[r2SCAN] Sn3GeS2Se6 (space group P3m1), +1.6% equibiaxial strain in (0001): calculated band gap = 0.39 eV
[HSE06] BaZn3N3H6F5 (space group P1): calculated band gap = 4.79 eV
[HSE06] AlCsSe3 (space group Cc), +1.6% equibiaxial strain in (001): calculated band gap = 2.85 eV
[LDA] AlInSb2 (space group R3m), fixed InGaSb2 cell: calculated band gap = 0.21 eV
[r2SCAN+rVV10] GaY3O6 (space group Cmc2_1): calculated band gap = 4.33 eV; vs experiment: band gap = 5.49 eV (powder, UV-visible absorption)
[HSE12s] Co3AgAl4 (space group P4/mmm), at 1.5 GPa: calculated band gap = 0.00 eV
[r2SCAN] BeNi (space group Pm-3m): calculated band gap = 0.00 eV
[HSE06] Cs3OCl (space group Pnma): calculated band gap = 3.06 eV
[HSE06] V2S5 (space group Fdd2): calculated band gap = 1.93 eV
[HSE06] GaZnFe4 (space group C2/m), (110) surface, 7.0 Å thick film: calculated band gap = 0.00 eV
[HSE06] CdS (space group R3m): calculated band gap = 2.20 eV; vs experiment: CdS (phase not stated): band gap = 2.42 eV (direct, bulk)
[HSE06] ScP5O14 (space group Pnma): calculated band gap = 6.56 eV
[r2SCAN] AgBO2 (space group C2/c): calculated band gap = 2.01 eV
[HSE06] Mn3GeC (space group I4/mcm) (remark: doubtful): calculated band gap = 0.00 eV
[vdW-DF-cx] GaIrLa2Sb (space group P4/mmm): calculated band gap = 0.00 eV
[vdW-DF3-opt1] Cu8AuNi2 (space group C2/m): calculated band gap = 0.00 eV
[PBEsol] AlTa2 (space group P-62m): calculated band gap = 0.00 eV; vs experiment: AlTa2 (P42/mnm): band gap = 0 eV (metallic, no gap)
[vdW-DF-cx] RuBi4Br2 (space group I4/m), +1% biaxial strain in the (110) plane (remark: doubtful: the cells may differ in a second way, such as a distortion that only some of them made, so their differences needn't come from the stated change): calculated band gap = 0.62 eV
[HSEsol] Sn2Mg2SbPAs2 (space group P1), (2,2) superlattice: calculated band gap = 1.11 eV
[r2SCAN+D3(BJ)] AuAgB2O4 (space group C2): calculated band gap = 2.18 eV
[r2SCAN+D3(BJ)] C5H11NO2 (space group P2_1/c), at a pressure of 2 GPa: calculated band gap = 6.34 eV
[r2SCAN] Pd3LaBa4O12 (space group C2/m): calculated band gap = 0.00 eV
[r2SCAN+rVV10] SnZn2Se4 (space group I-42m): calculated band gap = 1.43 eV
[r2SCAN] PtCoO2 delafossite: calculated band gap = 0.00 eV; vs experiment: band gap = 0 eV (delafossite 3R, metallic, no gap)
[HSEsol] Cs2VI3F (space group Immm): calculated band gap = 2.62 eV
[r2SCAN] Al2FeLa6 (space group P-62m): calculated band gap = 0.00 eV
[WC] L10 RhV, (101) surface, 10.8 Å thick film: calculated band gap = 0.00 eV
[HSE06] Sn4CoRuCa2 (space group Pm): calculated band gap = 0.00 eV
[HSE06] MoNb5 (space group Cmmm): calculated band gap = 0.00 eV
[HSE06] Rb2Ti(BO3)2 (space group R-3m): calculated band gap = 3.59 eV
[HSE06] Cs5AtCl4 (space group I4/m): calculated band gap = 4.69 eV
[rSCAN] hexagonal-diamond Ge, uniaxial strain ε = -1% along [1-100] (remark: doubtful: the gap is so narrow that the bands may be crossed or inverted): calculated band gap = 0.07 eV